First-principles data

With DFT-r2SCAN, we obtain for monoclinic PdNiV (C2/m, monoclinic) a bulk modulus of 198 GPa.
With DFT-PBEsol, we obtain for cubic Mg3CaSe4 (Pm-3m, cubic) a ΔEf of -1.41 eV atom⁻¹.
Calculations on monoclinic C4H12O3Si (P2_1/c, monoclinic) with r²SCAN+rVV10 yield an average Bader volume of H of 5.7 Å³, an average Bader volume of Si of 4.6 Å³, an average Bader volume of C of 12.0 Å³ and an average Bader volume of O of 16.5 Å³.
With r²SCAN+rVV10, we obtain for a-SiAlON (26.1 at.% Si, 13.5 at.% Al, 36.2 at.% O and 24.2 at.% N) (remark: a learned potential made the glass) a phonon heat capacity Cv(500 K) in the harmonic approximation of 0.978 J/(g K) and a phonon heat capacity Cv(600 K) in the harmonic approximation of 1.04 J/(g K).
Calculations on monoclinic InIr2Ba2 (C2/c, monoclinic) with DFT-r2SCAN yield an interband part of Im ε(ω) at a photon energy of 3 eV of 14 and an interband part of Im ε(ω) at a photon energy of 5 eV of 5.3.
Calculations on tetragonal RuFeO4 (I4_1md, tetragonal) with r²SCAN+U yield a mean Fe on-site force constant of 209 N/m, a mean Ru on-site force constant of 491 N/m and a mean O on-site force constant of 218 N/m.
In experiments on NbSr5N5 (Pbcm), the volume is 19.22 Å³/atom (diffraction). Calculations on orthorhombic NbSr5N5 (Pbcm, orthorhombic) with DFT-r2SCAN yield a volume of 19.1 Å^3/atom.
With DFT-HSE06, we obtain for Ba_Cs in orthorhombic CdErCsTe3 (Cmcm, orthorhombic) (remark: 4f levels left out) a transition level ε(+1/−1) measured from the VBM of 2.00 eV and a transition level ε(+1/−1) measured down from the CBM of 0.19 eV.